{"compound": "rock salt SnSe", "space_group": "Fm3̄m, no. 225", "method": "PET-OMAD-S (machine-learned potential)", "average linear thermal expansion coefficient at room temperature [ppm/°C]": 22.45, "thermodynamic Grüneisen parameter γ_th at room temperature": 2.367, "C_p at room temperature [J/(mol K)]": 51.40, "entropy at 298.15 K [J/(mol K)]": 96.44, "measured": "SnSe (Pnma): heat capacity = 50.6 J/(mol K) (298.15 K), standard entropy = 86.2 J/(mol K) (298 K)"}
{"compound": "ordered RbBr₀.₇₅Cl₀.₂₅", "space_group": "Pm3̄m, no. 221", "method": "PET-OMAD-S (machine-learned potential)", "average linear thermal expansion coefficient at room temperature [ppm/°C]": 42.92, "thermodynamic Grüneisen parameter γ_th at room temperature": 1.771, "C_p at room temperature [J/(mol K)]": 52.72, "entropy at 298.15 K [J/(mol K)]": 106.30}
{"compound": "W", "method": "DFT-PBEsol", "average linear thermal expansion coefficient at room temperature [ppm/°C]": 4.397, "thermodynamic Grüneisen parameter γ_th at room temperature": 1.692, "C_p at room temperature [J/(mol K)]": 24.19, "entropy at 298.15 K [J/(mol K)]": 33.04, "measured": "linear thermal expansion coefficient = 4.6 10⁻⁶/K (α), Grüneisen parameter = 1.65 (298 K, ultrasonic bulk modulus with handbook expansion and heat capacity), heat capacity = 25.4 J/(mol K) (bcc, 293 K), standard entropy = 7.8 cal/(mol K) (Na type (bcc), 298 K)"}
{"compound": "IrPt", "space_group": "P4/mmm", "method": "DFT-PBEsol", "average linear thermal expansion coefficient at room temperature [ppm/°C]": 7.143, "thermodynamic Grüneisen parameter γ_th at room temperature": 2.531, "C_p at room temperature [J/(mol K)]": 50.78, "entropy at 298.15 K [J/(mol K)]": 75.90}
{"compound": "cubic InN", "method": "DFT-PBEsol", "average linear thermal expansion coefficient at room temperature [ppm/°C]": 3.863, "thermodynamic Grüneisen parameter γ_th at room temperature": 0.746, "C_p at room temperature [J/(mol K)]": 39.32, "entropy at 298.15 K [J/(mol K)]": 45.86, "measured": "InN (hexagonal, P63mc): standard entropy = 43.5 J/(mol K) (298 K); InN (wurtzite, P63mc): linear thermal expansion coefficient = 3.8 10⁻⁶/K (298 K), heat capacity = 41.2 J/(mol K) (300 K)"}
{"compound": "rock salt HfC", "space_group": "Fm3̄m, no. 225", "system": "at 4 GPa", "method": "DFT-PBEsol", "average linear thermal expansion coefficient at room temperature [ppm/°C]": 4.847, "thermodynamic Grüneisen parameter γ_th at room temperature": 1.534, "C_p at room temperature [J/(mol K)]": 37.50, "entropy at 298.15 K [J/(mol K)]": 38.28, "measured": "HfC (Fm-3m) at ambient pressure: heat capacity = 36.2 J/(mol K) (ceramic), standard entropy = 41.21 J/(mol K) (298 K); HfC (cubic, Fm-3m) at ambient pressure: linear thermal expansion coefficient = 6.4 10⁻⁶/K (298 to 1273 K)"}
{"compound": "NbRuSb half-Heusler", "method": "DFT-PBEsol", "average linear thermal expansion coefficient at room temperature [ppm/°C]": 5.866, "thermodynamic Grüneisen parameter γ_th at room temperature": 1.622, "C_p at room temperature [J/(mol K)]": 70.41, "entropy at 298.15 K [J/(mol K)]": 90.99}
{"compound": "In4Sb3As", "space_group": "P-43m", "method": "PET-OMAD-S (machine-learned potential)", "average linear thermal expansion coefficient at room temperature [ppm/°C]": 7.035, "thermodynamic Grüneisen parameter γ_th at room temperature": 0.762, "C_p at room temperature [J/(mol K)]": 193.68, "entropy at 298.15 K [J/(mol K)]": 344.16}
{"compound": "CdS", "space_group": "Cmc2₁, no. 36", "method": "DFT-PBEsol", "average linear thermal expansion coefficient at room temperature [ppm/°C]": 2.985, "thermodynamic Grüneisen parameter γ_th at room temperature": 0.356, "C_p at room temperature [J/(mol K)]": 46.32, "entropy at 298.15 K [J/(mol K)]": 73.04, "measured": "CdS (P63mc): heat capacity = 47.6 J/(mol K) (300 K); CdS (hexagonal, P63mc): linear thermal expansion coefficient = 4 10⁻⁶/K (300 K); CdS (wurtzite, P63mc): Grüneisen parameter = -0.8 (low-temperature limit, from thermal expansion), standard entropy = 71 J/(mol K) (298 K)"}
{"compound": "Cu3InGa2O6", "space_group": "C2/m", "method": "PET-OMAD-S (machine-learned potential)", "average linear thermal expansion coefficient at room temperature [ppm/°C]": 6.411, "thermodynamic Grüneisen parameter γ_th at room temperature": 0.981, "C_p at room temperature [J/(mol K)]": 238.4, "entropy at 298.15 K [J/(mol K)]": 268.3}
{"compound": "zinc-blende AlP", "space_group": "F-43m", "method": "PET-OMAD-S (machine-learned potential)", "average linear thermal expansion coefficient at room temperature [ppm/°C]": 2.759, "thermodynamic Grüneisen parameter γ_th at room temperature": 0.409, "C_p at room temperature [J/(mol K)]": 41.46, "entropy at 298.15 K [J/(mol K)]": 43.14, "measured": "linear thermal expansion coefficient = 4.5 10⁻⁶/K (300 K), heat capacity = 42.2 J/(mol K) (300 K), standard entropy = 11.3 cal/(mol K) (298 K)"}
{"compound": "beta′-MgAg", "method": "DFT-PBEsol", "average linear thermal expansion coefficient at room temperature [ppm/°C]": 20.71, "thermodynamic Grüneisen parameter γ_th at room temperature": 2.018, "C_p at room temperature [J/(mol K)]": 49.44, "entropy at 298.15 K [J/(mol K)]": 74.82, "measured": "linear thermal expansion coefficient = 21 10⁻⁶/K (293 K), heat capacity = 48.8 J/(mol K) (290 to 373 K, mean over 17-100 C)"}
{"compound": "HfZrC2", "space_group": "P4/mmm", "method": "PET-OMAD-S (machine-learned potential)", "average linear thermal expansion coefficient at room temperature [ppm/°C]": 5.268, "thermodynamic Grüneisen parameter γ_th at room temperature": 1.397, "C_p at room temperature [J/(mol K)]": 76.88, "entropy at 298.15 K [J/(mol K)]": 76.12}
{"compound": "β-NiAl", "method": "DFT-PBEsol", "average linear thermal expansion coefficient at room temperature [ppm/°C]": 11.77, "thermodynamic Grüneisen parameter γ_th at room temperature": 1.926, "C_p at room temperature [J/(mol K)]": 45.90, "entropy at 298.15 K [J/(mol K)]": 51.46, "measured": "linear thermal expansion coefficient = 15.1 10⁻⁶/K (B2 (CsCl type)), heat capacity = 45.9 J/(mol K) (300 K), standard entropy = 54.1 J/(mol K) (cubic, 298 K)"}
{"compound": "ordered Cd₀.₇₅Hg₀.₂₅S", "space_group": "P4̄3m, no. 215", "method": "DFT-PBEsol", "average linear thermal expansion coefficient at room temperature [ppm/°C]": 3.527, "thermodynamic Grüneisen parameter γ_th at room temperature": 0.421, "C_p at room temperature [J/(mol K)]": 46.50, "entropy at 298.15 K [J/(mol K)]": 76.10}
{"compound": "ordered Zn₀.₅Hg₀.₅S", "space_group": "P4̄m2, no. 115", "method": "PET-OMAD-S (machine-learned potential)", "average linear thermal expansion coefficient at room temperature [ppm/°C]": 5.774, "thermodynamic Grüneisen parameter γ_th at room temperature": 0.672, "C_p at room temperature [J/(mol K)]": 46.24, "entropy at 298.15 K [J/(mol K)]": 72.56}
{"compound": "zinc blende BeTe", "system": "at 2 GPa", "method": "PET-OMAD-S (machine-learned potential)", "average linear thermal expansion coefficient at room temperature [ppm/°C]": 5.972, "thermodynamic Grüneisen parameter γ_th at room temperature": 0.759, "C_p at room temperature [J/(mol K)]": 40.64, "entropy at 298.15 K [J/(mol K)]": 52.30, "measured": "BeTe (F-43m) at ambient pressure: linear thermal expansion coefficient = 7.66 10⁻⁶/K (300 K, handbook value)"}
{"compound": "half-Heusler LiCdAs", "method": "DFT-PBEsol", "average linear thermal expansion coefficient at room temperature [ppm/°C]": 15.92, "thermodynamic Grüneisen parameter γ_th at room temperature": 1.319, "C_p at room temperature [J/(mol K)]": 71.31, "entropy at 298.15 K [J/(mol K)]": 103.71}
{"compound": "AlAg3", "space_group": "Pm-3m", "method": "DFT-PBEsol", "average linear thermal expansion coefficient at room temperature [ppm/°C]": 17.44, "thermodynamic Grüneisen parameter γ_th at room temperature": 2.517, "C_p at room temperature [J/(mol K)]": 100.72, "entropy at 298.15 K [J/(mol K)]": 157.92, "measured": "AlAg3 (P4332): heat capacity = 101 J/(mol K) (298 K); AlAg3 (cubic): linear thermal expansion coefficient = 21.1 10⁻⁶/K (298 K)"}
{"compound": "zinc-blende GeC", "space_group": "F-43m", "method": "DFT-PBEsol", "average linear thermal expansion coefficient at room temperature [ppm/°C]": 3.481, "thermodynamic Grüneisen parameter γ_th at room temperature": 0.841, "C_p at room temperature [J/(mol K)]": 33.06, "entropy at 298.15 K [J/(mol K)]": 28.82}
{"compound": "CdTe", "space_group": "Cmc2₁, no. 36", "method": "DFT-PBEsol", "average linear thermal expansion coefficient at room temperature [ppm/°C]": 3.952, "thermodynamic Grüneisen parameter γ_th at room temperature": 0.415, "C_p at room temperature [J/(mol K)]": 48.78, "entropy at 298.15 K [J/(mol K)]": 95.80, "measured": "CdTe (F-43m): linear thermal expansion coefficient = 4.7 10⁻⁶/K (300 K); CdTe (cubic, F-43m): heat capacity = 49.2 J/(mol K) (300 K), standard entropy = 95.2 J/(mol K) (298 K); CdTe (zincblende, F-43m): Grüneisen parameter = -0.85 (low-temperature limit, from thermal expansion)"}
{"compound": "ordered Mo₀.₇₅W₀.₂₅", "space_group": "Fm3̄m, no. 225", "method": "PET-OMAD-S (machine-learned potential)", "average linear thermal expansion coefficient at room temperature [ppm/°C]": 5.321, "thermodynamic Grüneisen parameter γ_th at room temperature": 1.708, "C_p at room temperature [J/(mol K)]": 23.54, "entropy at 298.15 K [J/(mol K)]": 30.09}
{"compound": "B1 RbCl", "method": "PET-OMAD-S (machine-learned potential)", "average linear thermal expansion coefficient at room temperature [ppm/°C]": 37.46, "thermodynamic Grüneisen parameter γ_th at room temperature": 1.566, "C_p at room temperature [J/(mol K)]": 51.62, "entropy at 298.15 K [J/(mol K)]": 95.88, "measured": "linear thermal expansion coefficient = 40.2 10⁻⁶/K (295 K, compiled room-temperature measurements), Grüneisen parameter = 1.53 (298.15 K, thermodynamic), heat capacity = 50.6 J/(mol K) (283 K), standard entropy = 95.9 J/(mol K) (B1, 298.15 K)"}
{"compound": "LiAg₃Br₄", "space_group": "Pm3̄m, no. 221", "method": "PET-OMAD-S (machine-learned potential)", "average linear thermal expansion coefficient at room temperature [ppm/°C]": 31.18, "thermodynamic Grüneisen parameter γ_th at room temperature": 2.314, "C_p at room temperature [J/(mol K)]": 208.88, "entropy at 298.15 K [J/(mol K)]": 401.52}
{"compound": "FeSeS", "space_group": "Pmn2₁, no. 31", "method": "PET-OMAD-S (machine-learned potential)", "average linear thermal expansion coefficient at room temperature [ppm/°C]": 8.548, "thermodynamic Grüneisen parameter γ_th at room temperature": 1.492, "C_p at room temperature [J/(mol K)]": 65.61, "entropy at 298.15 K [J/(mol K)]": 65.37}
{"compound": "Li2Zn2AsP", "space_group": "P-4m2", "method": "PET-OMAD-S (machine-learned potential)", "average linear thermal expansion coefficient at room temperature [ppm/°C]": 15.65, "thermodynamic Grüneisen parameter γ_th at room temperature": 1.279, "C_p at room temperature [J/(mol K)]": 135.66, "entropy at 298.15 K [J/(mol K)]": 164.22}
{"compound": "antifluorite Li2S", "space_group": "Fm-3m", "method": "DFT (LDA)", "average linear thermal expansion coefficient at room temperature [ppm/°C]": 20.32, "thermodynamic Grüneisen parameter γ_th at room temperature": 1.191, "C_p at room temperature [J/(mol K)]": 62.82, "entropy at 298.15 K [J/(mol K)]": 56.67, "measured": "standard entropy = 62.76 J/(mol K) (C1, 298.15 K)"}
{"compound": "half-Heusler ZrNiSn", "method": "PET-OMAD-S (machine-learned potential)", "average linear thermal expansion coefficient at room temperature [ppm/°C]": 9.203, "thermodynamic Grüneisen parameter γ_th at room temperature": 1.655, "C_p at room temperature [J/(mol K)]": 71.34, "entropy at 298.15 K [J/(mol K)]": 94.86, "measured": "linear thermal expansion coefficient = 11 10⁻⁶/K (323 to 673 K, high-temperature X-ray diffraction)"}
{"compound": "Ga₂PN", "space_group": "P4̄m2, no. 115", "method": "DFT-PBEsol", "average linear thermal expansion coefficient at room temperature [ppm/°C]": 5.678, "thermodynamic Grüneisen parameter γ_th at room temperature": 0.910, "C_p at room temperature [J/(mol K)]": 82.40, "entropy at 298.15 K [J/(mol K)]": 89.56}
{"compound": "NaCl-type RbI", "method": "DFT (LDA)", "average linear thermal expansion coefficient at room temperature [ppm/°C]": 30.94, "thermodynamic Grüneisen parameter γ_th at room temperature": 1.491, "C_p at room temperature [J/(mol K)]": 51.50, "entropy at 298.15 K [J/(mol K)]": 112.96, "measured": "linear thermal expansion coefficient = 39 10⁻⁶/K (rocksalt, 293 K), Grüneisen parameter = 1.51 (300 K), heat capacity = 12.5 cal/(mol K) (298 K), standard entropy = 118.4 J/(mol K) (B1, 298.15 K)"}
{"compound": "rock salt RbF", "method": "PET-OMAD-S (machine-learned potential)", "average linear thermal expansion coefficient at room temperature [ppm/°C]": 37.05, "thermodynamic Grüneisen parameter γ_th at room temperature": 1.762, "C_p at room temperature [J/(mol K)]": 50.90, "entropy at 298.15 K [J/(mol K)]": 81.06, "measured": "linear thermal expansion coefficient = 27.5 10⁻⁶/K (295 K), Grüneisen parameter = 1.43, heat capacity = 50.5 J/(mol K) (298 K), standard entropy = 18 cal/(mol K) (298 K)"}
{"compound": "hexagonal VB₂", "method": "DFT-PBEsol", "average linear thermal expansion coefficient at room temperature [ppm/°C]": 5.383, "thermodynamic Grüneisen parameter γ_th at room temperature": 1.468, "C_p at room temperature [J/(mol K)]": 45.60, "entropy at 298.15 K [J/(mol K)]": 30.75, "measured": "linear thermal expansion coefficient = 7.5 10⁻⁶/K (AlB2 type), heat capacity = 46.98 J/(mol K) (298 K), standard entropy = 30.12 J/(mol K) (298.15 K)"}